{"compound": "Ba4SbTe2I", "space_group": "I4/mmm", "method": "DFT (PBEsol)", "remark": "without LO-TO splitting", "highest optical phonon frequency at Γ [cm-1]": 121}
{"compound": "AlInGaBAs4", "space_group": "Pm", "system": "at p = 1.5 GPa", "method": "DFT (PBEsol)", "remark": "without LO-TO splitting", "highest optical phonon frequency at Γ [cm-1]": 583}
{"compound": "Hf2Mo", "space_group": "Cmcm", "method": "HSE06 hybrid DFT", "remark": "without LO-TO splitting", "highest optical phonon frequency at Γ [cm-1]": 209}
{"compound": "ZrIr3B", "space_group": "Pm-3m", "method": "DFT (PBEsol)", "remark": "without LO-TO splitting", "highest optical phonon frequency at Γ [cm-1]": 633}
{"compound": "CaNiPt3O8", "space_group": "R-3m", "method": "r2SCAN+U", "remark": "without LO-TO splitting", "highest optical phonon frequency at Γ [cm-1]": 593}
{"compound": "CaNi3(CO3)4", "space_group": "R32", "method": "r2SCAN+U", "remark": "without LO-TO splitting", "highest optical phonon frequency at Γ [cm-1]": 1507}
{"compound": "Hf2NiGa", "space_group": "P4/mmm", "method": "HSE06 hybrid DFT", "remark": "without LO-TO splitting", "highest optical phonon frequency at Γ [cm-1]": 192}
{"compound": "CrHPO3·2H2O", "space_group": "P212121", "method": "r2SCAN+U", "remark": "without LO-TO splitting", "highest optical phonon frequency at Γ [cm-1]": 3639}
{"compound": "TiNbVW", "space_group": "F-43m", "system": "at p = 1.5 GPa", "method": "DFT (PBEsol)", "remark": "without LO-TO splitting", "highest optical phonon frequency at Γ [cm-1]": 245}
{"compound": "Ga4B6O15", "space_group": "R3", "method": "r2SCAN meta-GGA", "remark": "without LO-TO splitting", "highest optical phonon frequency at Γ [cm-1]": 1393}
{"compound": "Y2TeO6", "space_group": "P21/c", "method": "r2SCAN meta-GGA", "remark": "without LO-TO splitting", "highest optical phonon frequency at Γ [cm-1]": 720}
{"compound": "Ta2V3Rh", "space_group": "R-3m", "method": "HSE06 hybrid DFT", "remark": "without LO-TO splitting", "highest optical phonon frequency at Γ [cm-1]": 385}
{"compound": "ScInSb2Te6", "space_group": "R3m", "method": "rVV10", "remark": "without LO-TO splitting", "highest optical phonon frequency at Γ [cm-1]": 210}
{"compound": "LaPdIn", "space_group": "P-62m", "method": "r2SCAN meta-GGA", "remark": "without LO-TO splitting", "highest optical phonon frequency at Γ [cm-1]": 157}
{"compound": "ordered Sn0.125Ge0.25Si0.625", "space_group": "P3m1", "method": "GFN1-xTB (tight binding)", "remark": "without LO-TO splitting", "highest optical phonon frequency at Γ [cm-1]": 423}
{"compound": "LaAgCdSb2", "space_group": "P3m1", "system": "at 1 GPa", "method": "DFT (PBEsol)", "remark": "without LO-TO splitting", "highest optical phonon frequency at Γ [cm-1]": 153}
{"compound": "TiIr", "space_group": "Cmmm", "system": "+1.5% biaxial strain in (001), no Poisson relaxation", "method": "r2SCAN meta-GGA", "remark": "without LO-TO splitting", "highest optical phonon frequency at Γ [cm-1]": 288}
{"compound": "MgS (magnesium sulfide)", "space_group": "Pmmn", "method": "r2SCAN meta-GGA", "remark": "without LO-TO splitting", "highest optical phonon frequency at Γ [cm-1]": 426, "measured": "MgS (Fm-3m): highest zone-centre phonon 240 cm⁻¹ (infrared spectroscopy)"}
{"compound": "SrPbSeO6", "space_group": "P312", "method": "r2SCAN meta-GGA", "remark": "without LO-TO splitting", "highest optical phonon frequency at Γ [cm-1]": 669}
{"compound": "Ag2HgSiSe3S", "space_group": "Cm", "method": "r2SCAN+rVV10", "remark": "without LO-TO splitting", "highest optical phonon frequency at Γ [cm-1]": 509}
{"compound": "Ba3SrAg4Se6", "space_group": "Cm", "system": "-1.5% biaxial strain in (100), no Poisson relaxation", "method": "r2SCAN meta-GGA", "remark": "without LO-TO splitting", "highest optical phonon frequency at Γ [cm-1]": 180}
{"compound": "InAlSe3", "space_group": "Cmc21", "method": "r2SCAN+rVV10", "remark": "without LO-TO splitting", "highest optical phonon frequency at Γ [cm-1]": 399}
{"compound": "SrMgPtGe2", "space_group": "I-4m2", "method": "BEEF-vdW", "remark": "without LO-TO splitting", "highest optical phonon frequency at Γ [cm-1]": 271}
{"compound": "SrCaCdAsSb", "space_group": "Cmc21", "system": "ε_[100] = -1%, uniaxial", "method": "HSE06 hybrid DFT", "remark": "without LO-TO splitting", "highest optical phonon frequency at Γ [cm-1]": 216}
{"compound": "TaVNbRu", "space_group": "P4mm", "system": "using the TaVMoRu cell parameters", "method": "r2SCAN meta-GGA", "remark": "without LO-TO splitting", "highest optical phonon frequency at Γ [cm-1]": 301}
{"compound": "HfTi5N5", "space_group": "C2/m", "method": "r2SCAN meta-GGA", "remark": "without LO-TO splitting", "highest optical phonon frequency at Γ [cm-1]": 663}